DFT results

La3Cu4 [Immm] was studied in r2SCAN, where its incompressibility equals 53 GPa.
Ti4Ga2CN [P-3m1] was studied in PET-MAD-S 1.6 (machine-learned potential), where its incompressibility equals 136 GPa.
CuCrO2 (copper(I) chromite) [R-3m] was studied in PET-OMat, Reuss's bound at 300 K, on a structure that the potential relaxed and DFT didn't, where its incompressibility equals 135 GPa. As measured, it has a bulk modulus of 156 GPa (delafossite, rhombohedral, powder, high-pressure XRD).
ordered CdTe0.25Se0.75 [P-4m2] was studied in r²SCAN+rVV10, where its incompressibility equals 51 GPa.
Within PBEsol, Rb2NaTlI4 [P2/m] is found to have an incompressibility of 14 GPa.
FePO4 (iron(III) phosphate) [P-1] was studied in r²SCAN+U, where its incompressibility equals 38 GPa. Measurements on FePO4 (P3121) find a bulk modulus of 24.2 GPa (high-pressure neutron powder diffraction).
MgHfCuZn [F-43m] was studied in r2SCAN, where its incompressibility equals 105 GPa.
Within r2SCAN, ordered W0.5Mo0.5Cr2 [F-43m] is found to have an incompressibility of 284 GPa.
Within r²SCAN+rVV10, NaBa2InTe3 [R3m] is found to have an incompressibility of 20 GPa.
Within HSE06+D3(BJ), TaReS3Te [P3m1] is found to have an incompressibility of 69 GPa.
Within r2SCAN, KHoMo2O8 [Pbcn] is found to have an incompressibility of 37 GPa.
Cd2Ni3O8 [C2/m] was studied in r²SCAN+rVV10, where its incompressibility equals 169 GPa.